Formula & Space group & System & Theory & Remark & Result & experiment \\
\hline
Pm$\bar{3}$m TbHg(110)/R$\bar{3}$m Ge$_{4}$As$_{2}$Te$_{7}$(0001) & - & - & r2SCAN+rVV10 & - & shortest distance across the interface 2.96 Å; dipole potential step across the interface -0.567 eV & - \\
orthorhombic magnesium silicon nitride & Pna2$_{1}$ & biaxially strained by +1.5% in the (100) plane & PBEsol & - & wavenumber of the lowest-lying optical phonon at the Brillouin zone centre (negative if imaginary) 209.0 cm⁻¹; average high-frequency dielectric constant 4.463; n$_{∞}$ (orientational average) 2.113 & - \\
Ni5In2Sn & I4/mmm & - & LDA & - & near-Fermi-level density of states (DOS, window half-width ≈ 0.2 eV) 0.624 states/eV per atom & - \\
Sb$_{2}$S$_{3}$ (antimony trisulfide) & P$\bar{1}$ & S-site vacancy ($\mathrm{V_{S}}$), Wyckoff site 2i, x = 0.28, y = 0.43, z = 0.61 & r2SCAN+rVV10 with HSE06 band edges & further charges may be stable; From another starting structure this defect rearranged the whole cell, so a lower form exists, its energies are upper limits, and its levels may be wrong & (+2/0) level relative to the valence band maximum 0.51 eV; (+2/0) level's depth below the conduction band minimum 1.93 eV; (0/-1) level relative to the valence band maximum 2.25 eV; (0/-1) level's depth below the conduction band minimum 0.19 eV; (-1/-2) level relative to the valence band maximum 2.28 eV; (-1/-2) level's depth below the conduction band minimum 0.16 eV & - \\
tetragonal bismuth oxychloride & P4/nmm & - & r2SCAN+rVV10 & - & volume per atom 18.6 Å3/atom & volume 18.59 Å³/atom (diffraction) \\
TmBi$_{2}$O$_{4}$Br & P4/mmm & temperature: 600 K & r2SCAN & - & median velocity of phonons carrying heat along the best-conducting direction 2.0 km s⁻¹; median heat-carrier lifetime in the most thermally conductive direction 6.6 ps & - \\
Hf$_{3}$Ti$_{2}$S$_{2}$Se$_{8}$ & C2/m & two-dimensional structure, 1-layer & r2SCAN+D3(BJ) & - & mean NN distance 2.550 Å; height difference Δz between the highest and lowest atoms 3.236 Å; a-axis length 3.658 Å; b 31.60 Å & - \\
CoBO3 & R-3c & - & r2SCAN+U & - & volume per atom 7.8 Å3/atom & - \\
ZnHfN$_{2}$ & P3m1 & temperature: 300, grain: 20 & r2SCAN & - & κ$_{L}$ along the highest-κ direction at 300 K (r2SCAN, BTE) 9.80 W/m-K; isotropic average of the lattice thermal conductivity tensor at 300 K without isotopic disorder (phonon Boltzmann equation, r2SCAN meta-GGA) 9.08 W/m-K; 4ph scattering rate Γ$_{4ph}$ normalised by the total rate for heat-carrying modes at 300 K (BTE with r2SCAN force constants) 9.1 %; thermal-conductivity-weighted median phonon mean free path at 300 K from r2SCAN BTE calculations 36.2 nm; r2SCAN-BTE κ$_{l}$ ∥ a at 300 K 9.80 W/m-K; κ$_{ph}$(300 K) parallel to b from the Peierls–Boltzmann equation at the r²SCAN level 9.80 W/m-K & - \\
TaHfMo$_{4}$ & P$\bar{3}$m1 & - & PBEsol & - & K$_{0}$ 226 GPa & - \\
HfPd$_{14}$Cu & P4/mmm & - & r2SCAN & - & worst-axis resistivity scaling figure of merit ρ$_{0}$ × λ 12.5 ×10⁻¹⁶ Ω m² & - \\
VFe2Ir5 & Fmm2 & - & r2SCAN & metallic, and in good metals electrons carry most of the heat & K/G 2.24; longitudinal sound velocity v$_{L}$ 5.16 km s⁻¹; shear wave velocity 2.73 km s⁻¹; mean sound velocity v$_{m}$ 3.05 km s⁻¹; T$_{Debye}$ 381 K; theoretical minimum κ$_{L}$ 1.0 W/m-K & - \\
Ba$_{8}$SrO$_{9}$ & I4/mmm & - & HSE06 & - & crystallographic density D$_{x}$ 5.92 g/cm³; formation energy ΔE$_{cp}$ relative to the most competing phases 9 meV atom⁻¹ & - \\
Na$_{2}$HgSiTe$_{4}$ & I$\bar{4}$2m & - & HSE06 & - & computed lowest direct bandgap 0.87 eV; computed E$_{g}$ (with SOC) 0.73 eV & - \\
Cr6AlSi & P4/mmm & - & r2SCAN & doubtful & K$_{0}$ 120 GPa & - \\
KCa$_{2}$BiO$_{5}$ & Immm & - & HSE06+BSE & - & electron–hole binding energy of the lowest direct excitonic state 0.897 eV & - \\